Simulation summary

* B3 beryllium telluride, applied [110]–[001] shear of +6.75%: HSE computed band gap 2.25 eV; vs measured: unstrained BeTe (zincblende, F-43m): band gap = 2.7 eV
* (1 1 0)-oriented HfTiNbSi6 surface [#44], 4.6 Å thick film: r²SCAN computed band gap 0.00 eV
* Cs2KHSe2O8 [#12]: WC computed band gap 4.15 eV
* Co2NiCu3Sn6 [#148], at 8 GPa: HSE computed band gap 0.00 eV
* lithium metatantalate [#127]: HSE computed band gap 3.88 eV; vs measured: LiTaO3 (R3c): band gap = 4.7 eV
* Cu2HgSiSe4 [#121]: HSE computed band gap 0.93 eV
* TiMoPtSi3 [#38], under uniaxial strain of +2.4% in the [001] direction, other dimensions fixed: GGA-PBEsol computed band gap 0.00 eV
* RbK2PuO5 [#71]: r²SCAN+U computed band gap 2.10 eV